First-principles data

* wurtzstannite CZGeS, Cu on the Zn site, Δμ at the growth limit of lowest defect ΔH_f: r2SCAN with HSE06 band edges formation energy with Fermi level at valence band top (charge 0) 0.75 eV, formation energy with Fermi level at valence band top (charge -1) 0.86 eV
* Ge3 Se1 Sn1 Te3 [P4/mmm]: PET-OMAD-S (machine-learned potential) lowest optical phonon at the zone centre (negative if imaginary) -106.6 cm⁻¹
* α-germanium(II) telluride, Al replacing Ge: r2SCAN+rVV10 with HSE06 band edges transition level above valence band (+1/0) 0.18 eV, transition level below conduction band (+1/0) 0.55 eV, transition level above valence band (0/-1) 0.38 eV, transition level below conduction band (0/-1) 0.34 eV
* 2L-VI2: r2SCAN+rVV10 work of separation 0.208 J/m², shear stiffness 10.0 GPa/nm, gap between the layers' outermost nuclei 3.53 Å
* lithium ozonide [Imm2]: HSE06 sizes of the largest moments within atomic spheres (O) 0.30 μB
* As1 Nb4 P7 Ta4 [Cm], neutral Ta on the Nb site (site 3 of 4), relative to the pure elements, supercell of 32 atoms: r2SCAN formation energy 0.17 eV
* Ag2 Cs2 F7 K1 [I4/mmm]: r2SCAN wavelength (dip in reflectance) 450 nm, reflectance (dip in reflectance) 0.0 %
* cubic BaF2 [Fm-3m], F vacancy, in the growth that favours it most: r2SCAN with HSE06 band edges formation energy with Fermi level at valence band top (charge +1) -6.43 eV, formation energy with Fermi level at valence band top (charge 0) 0.46 eV, formation energy with Fermi level at valence band top (charge -1) 8.81 eV
* F5 H8 N2 V1 [Pnma]: r2SCAN+U+rVV10 density 2.36 g/cm³
* C20H8F12N2O8Ru2 [P-1]: r2SCAN+rVV10 mean Bader basin volume (N) 13.4 Å³, mean Bader basin volume (H) 6.0 Å³, mean Bader basin volume (Ru) 13.4 Å³, mean Bader basin volume (C) 7.7 Å³, mean Bader basin volume (O) 14.8 Å³, mean Bader basin volume (F) 15.2 Å³
* As3 Bi1 Sb2 Y6 [C2/m]: r2SCAN+rVV10 absorption of a small sphere in water (400 to 700 nm) 11 μm²/μm³, absorption of a small sphere in water (700 to 1350 nm) 5.0 μm²/μm³
* Ca1 O6 Sr5 [C2/m], neutral Ca monovacancy, Ca-rich chemical potentials: r2SCAN unrelaxed formation energy 9.96 eV, change of net moment 2 μB
* Cd1 Cu2 S2 Se2 Si1 [C2]: r2SCAN lattice thermal conductivity in its best direction at 300 K by the Boltzmann equation in r2SCAN 3.54 W/(m K)
* Li2IrIn [F-43m], holes: r2SCAN with spin–orbit coupling (remark: The undoped crystal's own electrons and holes change the coefficient by 10 μV/K or more up to 10²¹ per cm³ at 300 K, up to 10²¹ at 600 K and up to 10²¹ at 900 K, and the second set's often at heavier doping and lower temperature too. Those values, of which some even have their sign reversed, hang on the overlap, and on giving electrons and holes the same relaxation time. HSE06 gives these bands no gap) Seebeck coefficient at 300 K (doping 1e+18 per cm³) -5 μV/K, Seebeck coefficient at 300 K (doping 1e+19 per cm³) -5 μV/K, Seebeck coefficient at 300 K (doping 1e+20 per cm³) -5 μV/K, Seebeck coefficient at 300 K (doping 1e+21 per cm³) -6 μV/K
* Ba1 Mo3 Se3 [P63/m]: r2SCAN bulk modulus 60 GPa
* Ba2 Ge2 O1 S6 Zn1 [P-421m], for T = 600 K: r2SCAN frequency below which heat is carried (50%) 31 cm-1, frequency below which heat is carried (90%) 81 cm-1
* Br6 Cs1 Mn2 Tl1 [C2/c]: r2SCAN+U+rVV10 sizes of spin moments (with spin-orbit coupling, Mn) 4.39 μB
* Ag6 F12 Zr1 [R-3]: r2SCAN mean on site force constant (Ag) 92 N/m, mean on site force constant (Zr) 411 N/m, mean on site force constant (F) 72 N/m
* Al1 O1 Ti3 [Cmcm]: SevenNet-l3i5 (machine-learned potential) volume 14.0 Å³ per atom
* orthorhombic LaInO3 [Pnma]: PBEsol electron effective mass 0.47 electron masses
* F1 Hf1 O4 V1 [C2/m]: r2SCAN shear modulus 41.4 GPa, Young's modulus 113 GPa, Poisson ratio 0.36, density 5.58 g/cm³, hydrostatic bulk modulus 133 GPa, universal anisotropy index 4.2
* rhombohedral dibismuth tritelluride: AM05 (remark: it relaxed far from the starting structure; from a calculation that gave no moduli) elastic constant C11 35.9 GPa, elastic constant C12 8.9 GPa, elastic constant C13 0.2 GPa, elastic constant C33 0.4 GPa, elastic constant C44 0.1 GPa, elastic constant C66 13.5 GPa; vs observed: C11 68.47 GPa (single crystal, 300 K), C12 21.77 GPa (single crystal, 300 K), C13 27 GPa (280 K, ultrasound), C33 47.68 GPa (single crystal, 300 K), C44 25 GPa (Brillouin scattering near the c axis), C66 23.35 GPa (single crystal, 300 K, sound velocity)
* GaAs(100) with a MgGeP2(001) overlayer: r2SCAN+rVV10 shortest distance across 2.37 Å
* Lu2Zr4Ga3N3 [Cmcm]: r2SCAN magnetic moment 0.00 μB per atom